Calculated properties

Task: estimate the r²SCAN and r²SCAN+rVV10 result for SnTeSe4 [C2/m, No. 12].
Answer: static dielectric constant ε_0 51.1

Q: What does r²SCAN give for Sr2NdTaO6 [P21/c]?
A: The static dielectric constant ε_0 is 30.1.
In the lab, Sr(Nd0.5Ta0.5)O3 (alloy, P21/c) shows a static permittivity of 27.1 (ceramic, at 8.3 GHz).

Q: What does LDA give for Sr2RuH6 [Fm-3m, No. 225]?
A: The static dielectric constant ε_0 is 10.4.

Q: What does r²SCAN give for BaSrCaSeO6 [F-43m, No. 216]?
A: The static dielectric constant ε_0 is 18.6.

Task: estimate the r²SCAN and r²SCAN+rVV10 result for CaAu2GeS4 [I222].
Answer: static dielectric constant ε_0 13.8

Task: estimate the PBEsol result for Sr4Br3Cl5 [Pm] (+1.8% shear strain between [100] and [010]).
Answer: static dielectric constant ε_0 6.3

Task: estimate the PBEsol result for CsSiS3 [P-1] (-0.75% uniaxial strain along [100]).
Answer: static dielectric constant ε_0 8.4

Task: estimate the r²SCAN and HSE06 result for Sr2ZnIrO6 [I4/m, No. 87].
Answer: static dielectric constant ε_0 23.4

Task: estimate the PBEsol result for GaPOSe2S [P1, No. 1].
Answer: static dielectric constant ε_0 8.9

Task: estimate the r²SCAN result for La2YCuO6 [P2/m, No. 10].
Answer: static dielectric constant ε_0 23.3

Q: What does r²SCAN give for ordered MgBe2Se0.5S2.5 [P1, No. 1]?
A: The static dielectric constant ε_0 is 7.4.

Q: What does r²SCAN give for KGaSe2 [C2/c] (+2.4% biaxial strain in the (001) plane)?
A: The static dielectric constant ε_0 is 8.2.

Task: estimate the r²SCAN result for YZrTaO6 [P42nm, No. 102].
Answer: static dielectric constant ε_0 32.9

Task: estimate the PBEsol result for ordered Rb0.25K0.75IBr0.5Cl0.5 [P1, No. 1].
Answer: static dielectric constant ε_0 8.7

Task: estimate the r²SCAN+U and HSE06 result for NiMoO4 [Cmcm].
Answer: static dielectric constant ε_0 6.9

Q: What does r²SCAN give for orthorhombic lanthanum yttriate (at a pressure of 3 GPa)?
A: The static dielectric constant ε_0 is 36.2.
In the lab, LaYO3 (Pnma) shows a static permittivity of 29 (film, La2O3 and Y2O3 combined 1:1).

Task: estimate the r²SCAN and HSE06 result for ordered Rb0.5Na3.5CoO3 [C2/m, No. 12].
Answer: static dielectric constant ε_0 9.6

Task: estimate the r²SCAN result for ZrMo2O8 (zirconium(IV) molybdate) [C2/c, No. 15] (under uniaxial strain of -2% in the [100] direction).
Answer: static dielectric constant ε_0 13.3

Task: estimate the PBEsol result for ordered KI0.5Br1.5 [C2/m, No. 12].
Answer: static dielectric constant ε_0 5.9

Task: estimate the r²SCAN result for Mg5(BO3)3F [Pnma, No. 62].
Answer: static dielectric constant ε_0 6.9

Q: What does r²SCAN give for Be2CuInTe4 [I-42m, No. 121] (same cell size and shape as Be2CuGaTe4)?
A: The static dielectric constant ε_0 is 10.3.

Task: estimate the r²SCAN and r²SCAN+rVV10 result for Ag2MgGeTe4 [I-42m, No. 121].
Answer: static dielectric constant ε_0 12.2

Q: What does PBEsol give for K2TlBiI4Br2 [P1, No. 1]?
A: The static dielectric constant ε_0 is 12.8.

Task: estimate the r²SCAN result for La3AgO6 [P2/m, No. 10].
Answer: static dielectric constant ε_0 19.0

Q: What does r²SCAN+D3(BJ)-ATM give for chalcopyrite MgSiAs2 [I-42d]?
A: The static dielectric constant ε_0 is 10.7.

Task: estimate the r²SCAN result for LaTaON2 (lanthanum tantalum oxynitride) [P21/c, No. 14].
Answer: static dielectric constant ε_0 257.0
In experiments on LaTaON2 (alloy, C2/m), the static permittivity is 200.

Q: What does PBEsol give for ordered Mg0.5Zn0.5S [Pmc21, No. 26]?
A: The static dielectric constant ε_0 is 7.8.

Q: What does r²SCAN+U and HSE06 give for Co3Sb4O6F6 [R3, No. 146]?
A: The static dielectric constant ε_0 is 11.3.

Q: What does r²SCAN give for Li3AgBr4 [I-42m]?
A: The static dielectric constant ε_0 is 5.0.

Task: estimate the r²SCAN and r²SCAN+rVV10 result for Cs2ThCl6 [P-3m1].
Answer: static dielectric constant ε_0 6.7

Task: estimate the PBEsol result for BaBePH [P3m1].
Answer: static dielectric constant ε_0 14.7

Q: What does PBEsol give for Mg3ZnTi2O8 [R-3m]?
A: The static dielectric constant ε_0 is 11.4.